Simulation summary

* InZn2CuSe4 (I-42m): r2SCAN meta-GGA (remark: signs depend on the cell's orientation) piezoelectric strain coefficient (d14) 0.9 pC/N, piezoelectric strain coefficient (d36) 2.4 pC/N
* Sr2Rh3PtBi4 (P-4m2): r2SCAN+rVV10 reflectance (450 nm) 34 %, reflectance (550 nm) 46 %, reflectance (633 nm) 49 %, reflectance (650 nm) 49 %
* ordered Sr0.5Ca0.5I2 (P2/c): r2SCAN+rVV10 formation energy -1.86 eV per atom
* Bi2TmCs3Se6 (C2/m): r2SCAN+rVV10 (remark: 4f levels left out) energy above hull 0.0 meV/atom, density 6.18 g/cm³, formation energy with spin-orbit coupling -1.248 eV/atom
* PbNa2GeSe4 (Cm), (010)-plane biaxial strain: +0.75%: DFT (PBEsol) lowest optical phonon at the zone centre (negative if imaginary) 30.68 cm⁻¹
* TlMoO2(PO4) (Fddd): r2SCAN meta-GGA calculated band gap 2.96 eV
* CoMnP2O8 (P21/m): r2SCAN+U elastic constant (C46) 9.5 GPa
* Cu3PO4 (P-3m1): r2SCAN meta-GGA mean Bader basin volume (Cu) 12.0 Å³, mean Bader basin volume (P) 2.8 Å³, mean Bader basin volume (O) 13.0 Å³
* SnCa2SbN (P4/mmm): r2SCAN meta-GGA field gradient Vzz (Sb) -21.5 ×10²¹ V/m², field gradient's asymmetry (Sb) 0.00, quadrupole coupling size (Sb) 283 MHz, highest NQR line (Sb) 84.8 MHz, field gradient Vzz (N) 6.81 ×10²¹ V/m², field gradient's asymmetry (N) 0.00
* Ti3La4O12 (P-1): r2SCAN meta-GGA volume 14.4 Å³ per atom; vs experiment: Ti3La4O12 (R-3): volume 12.33 Å³/atom (diffraction)
* Mg2CaSb2O8 (P-3): MACE-MPA-0 (machine-learned potential) shear modulus (Hill average) 19.68 GPa, Young's modulus (Hill average) 53.88 GPa, elastic constant C11 117.8 GPa, elastic constant C12 59.13 GPa, elastic constant C13 42.40 GPa, elastic constant C33 99.28 GPa
* Pt2TiSc (Cm): r2SCAN meta-GGA magnetic moment 0.00 μB per atom
* CuGdSrTeSe2 (Cmcm): r2SCAN+rVV10 electron mass (along a) 0.40 m_e, electron mass (along c) 1.1 m_e, electron mass (along b) 1.6 m_e
* Ti3Hf2Sb2 (C2/m): r2SCAN meta-GGA plasma frequency 1.55 eV, rms Fermi velocity 1.98 ×10⁵ m/s, resistivity times mean free path 44.1 ×10⁻¹⁶ Ω m², lowest plasma frequency 1.35 eV, highest plasma frequency 1.85 eV, resistivity times mean free path along best axis 32.3 ×10⁻¹⁶ Ω m²
* MoCdNa2F8 (C2/m): r2SCAN+U shifted to the HSE06 gap calculated onset above band gap 2.91 eV, onset of direct absorption at 10 per μm 5.77 eV, direct absorption at 589 nm 0.00 per μm, efficiency of an ideal solar cell 0.5 μm thick by direct absorption 0.4 %
* RhWNb14 (Cmmm): r2SCAN meta-GGA permittivity at 633 nm (ε1) -7.6, permittivity at 633 nm (ε2) 25
* gamma′-AlNi3 (Pm-3m): r2SCAN meta-GGA density of states within about 0.4 eV of the Fermi level 0.628 states/eV per atom, spin polarisation near the Fermi level -50.46 %, largest spin moment on one atom 0.328 μB; vs experiment: ordered moment 0.075 μB (cubic Cu3Au type (L1_2), for Ni, magnetisation)
* V2MnBaK2O8 (P-3m1): LAK largest spin moment on one atom 4.508 μB
* Re2Pr3N6 (I4/mmm): r2SCAN+DMFT at 600 K (remark: 4f levels left out) magnetic ions' share of the states at the poorer edge of the gap by DMFT, taken as 0 if there is no gap or a wide band sets it 0.00 %
* CuAlC4N4 (P-43m): HSE06 hybrid DFT (remark: doubtful: it includes the strain energy of another functional's geometry) formation energy 0.21 eV per atom
* Cu3Ca2Si (Cm): r2SCAN meta-GGA states at the Fermi level 0.44 per eV per atom
* Sr2Cu2S3 (C2/m): r2SCAN meta-GGA hydrostatic bulk modulus 62.0 GPa
* RaPuO4(OH)·H2O (P-1): r2SCAN+U volume 13.5 Å³ per atom
* InPd2Hf2Sb (I-42d): r2SCAN meta-GGA hole Frohlich coupling 0.211, hole polaron binding 5.0 meV, hole polaron mass 0.70 m_e, mean longitudinal polar phonon 24 meV